Calculated properties

At the PBE0 level, a Sc substitutional on Hf complexed with a Si substitutional on Hf in monoclinic hafnium dioxide shows a charge-state transition level (-/0) referenced to the VBM of 1.44 eV and a charge-state transition level (2-/-) referenced to the VBM of 5.21 eV.
According to r2SCAN, Cu2ZnSnSe4 (space group I-42m) (remark: without LO-TO splitting) has a highest phonon wavenumber at q = 0 (without LO–TO splitting) of 228 cm^-1. Experiment gives Cu2ZnSnSe4 (I-4) a highest zone-centre phonon of 236 cm⁻¹ (powder, Raman).
At the r2SCAN level, monoclinic Cu2RuO5 (space group C2/m) shows a T_N of 145 K, a T_MF of 295 K and a Weiss constant θ of -197 K.
At the rVV10 level, a 2D sheet of Te2Se (remark: doubtful) shows an electron affinity of 5.18 eV.
At the diffusion Monte Carlo on cohesion (with LDA's fixed nodes, against r2SCAN) level, tetragonal tribarium silicate (Ba3SiO5) (space group I4/mcm) shows a change in cohesive energy on going from DFT to diffusion QMC of -0.07 eV/atom.
At the r2SCAN+rVV10 with HSE06 band edges level, a La substitutional on Ca in monoclinic Ba2CaAl2As4 (space group C2/m) shows a charge-state transition level (0/+) referenced to the VBM of 0.82 eV and a charge-state transition level (0/+) under the CBM of 0.02 eV.
According to HSE06 + spin-orbit coupling, free carriers (electrons) in tetragonal YScN2 (space group P4/mmm) has a maximum S²σ/τ at room temperature of 9.7 ×10¹⁰ W/(m K² s), a maximum S²σ/τ at 600 K of 27 ×10¹⁰ W/(m K² s) and a maximum S²σ/τ at 900 K of 48 ×10¹⁰ W/(m K² s).
According to r2SCAN, orthorhombic Nb2Ru5Ir (space group Pbam) has a N(E_F) including spin-orbit coupling of 0.98 per eV per atom and a cohesive energy with SOC of 6.46 eV/atom.
According to r2SCAN on a learned potential's paths, Sr diffusion via vacancies in cubic strontium aluminum niobate (Sr2AlNbO6) (space group Fm-3m) (ion charge: 2, path: the easiest) has an activation barrier for hopping of 4.34 eV.
According to HSE06, a Sb substitutional on Hf in a-HfSiO4 (remark: this method missed its lab check; a learned potential made the glass) has a site-to-site standard deviation of the vertical transition level (+1 → 0) relative to the valence band maximum of 0.26 eV, a site-to-site standard deviation of the vertical transition level (0 → +1) relative to the valence band maximum of 0.29 eV, a site-to-site standard deviation of the vertical transition level (0 → -1) relative to the valence band maximum of 0.27 eV and a site-to-site standard deviation of the vertical transition level (-1 → 0) relative to the valence band maximum of 0.23 eV.
At the HSE06 + spin-orbit coupling level, hole carriers in monoclinic mercury(II) hydroxide nitrate (Hg(NO3)(OH)) (space group P21/c) (remark: The holes are so heavy that they may hop rather than move in bands, which the calculation assumes) shows a thermopower at 600 K for a doping level of 1e+18 cm⁻³ of 829 μV K⁻¹, a thermopower at 600 K for a doping level of 1e+19 cm⁻³ of 630 μV K⁻¹, a thermopower at 600 K for a doping level of 1e+20 cm⁻³ of 432 μV K⁻¹ and a thermopower at 600 K for a doping level of 1e+21 cm⁻³ of 234 μV K⁻¹.
According to r2SCAN, TaRh5Al4 (space group P4/mmm) has a theoretical band gap of 0.00 eV.
At the PET-OMat-S+D3(BJ) (machine-learned potential) level, tetragonal ordered AlAs0.8Sb0.2 (space group I-4m2) (uniaxially strained by -0.5% along [001]) shows a volume per atom of 23.9 Å^3/atom.
At the strained cells' levels (r2SCAN, without spin-orbit coupling) level, orthorhombic In4S3 (space group Pnnm) (temperature: 600, bands: hse06, carriers: holes, doping: 19) shows a DP constant for holes of 2.6 eV.
At the r2SCAN level, hexagonal Hf5PdSb3 (space group P63/mcm) shows a Sb quadrupolar coupling constant C_Q (absolute value) of 23.5 MHz and a max. NQR freq. (Sb) of 6.78 MHz.
According to r2SCAN, monoclinic bismuth octaborate (Bi2B8O15) (space group P21) has an E_f of -2.35 eV/atom.
At the PBEsol+DMFT level, monoclinic LaRuPbSi (space group P21/m) (uniaxially strained by +2% along [010]) shows a theoretical band gap of 0.00 eV.
At the r2SCAN+rVV10 level, tetragonal BaRhGe (space group P4/nmm) shows a Ba 5d projected DOS at the Fermi level (states/eV per Ba atom) of 0.64, a Rh 4d projected DOS at the Fermi level (states/eV per Rh atom) of 0.25, a Ge 4s projected DOS at the Fermi level (states/eV per Ge atom) of 0.023 and a Ge 4p projected DOS at the Fermi level (states/eV per Ge atom) of 0.20.
At the r2SCAN+rVV10 level, hexagonal W3MoTe2Se6 (space group P-6m2) shows an E_above_hull of 26 meV per atom, an E_coh of 4.88 eV/atom, a density of 8.73 g/cc and a spin-orbit-corrected formation energy per atom of -0.491 eV/atom.
At the r2SCAN level, rock-salt indium(III) arsenide shows a temperature coefficient of resistivity at room temperature of 0.34 % per K, a resistivity ρ at T = 77 K of 7.1 μΩ-cm, a lowest 8 nm nanowire resistivity among the three axes at room temperature of 43 μΩ-cm, a current-weighted electron mean free path at room temperature of 3.2 nm, a transport relaxation time τ_tr (Drude model, 300 K) of 3.1 fs and a κ_el at room temperature from the Wiedemann–Franz relation of 22 W m⁻¹ K⁻¹.
According to r2SCAN, hexagonal PrCrGe3 (space group P63/mmc) has a density of electronic states at ε_F of 0.24 per eV per atom.
According to r2SCAN, monoclinic Ag2CdSiTeS3 (space group Cm) (evaluated at temperature T = 300 K) has a 50% thermal conductivity accumulation frequency at 100 nm grain size of 26 cm^-1 and a 90% thermal conductivity accumulation frequency at 100 nm grain size of 94 cm^-1.
At the r2SCAN+U level, cubic Rb2ZnCoF6 (space group Fm-3m) shows an E_above_hull of 2 meV per atom and a density of 4.87 g/cc.
At the HSE06 level, C6H2N14O4 (space group P21/c) shows a theoretical minimum vertical gap between the valence and conduction bands of 3.50 eV and a theoretical band-gap energy (incl. SOC) of 3.37 eV.